compound, space group, theory, result, measured
ordered Ba0.5Sr0.5TiO3, P4/mmm, MACE-MPA-0+D3(BJ) (machine-learned potential), volume 12 Å³/atom, -
Zn2Si2O11P2, C2, r2SCAN, net moment 0.0 μB/atom, -
beta-MoMgO4, C2/m, G0W0 with the Bethe-Salpeter equation (from r²SCAN), calculated optical gap by G0W0 and the Bethe-Salpeter equation 4.21 eV; energy of the lowest direct exciton by G0W0 and the Bethe-Salpeter equation 4.26 eV; calculated binding energy of the exciton that the optical gap counts 2.24 eV, "optical gap 4.97 eV (the energy at which the edge's Urbach tails converge, from 100 to 500 K, by optical absorption, on a single crystal)"
ZrTiW2N4, I-4m2, PET-MAD-S 1.6 (machine-learned potential), lowest optical phonon at the zone centre (negative if imaginary) -270.4 cm⁻¹, -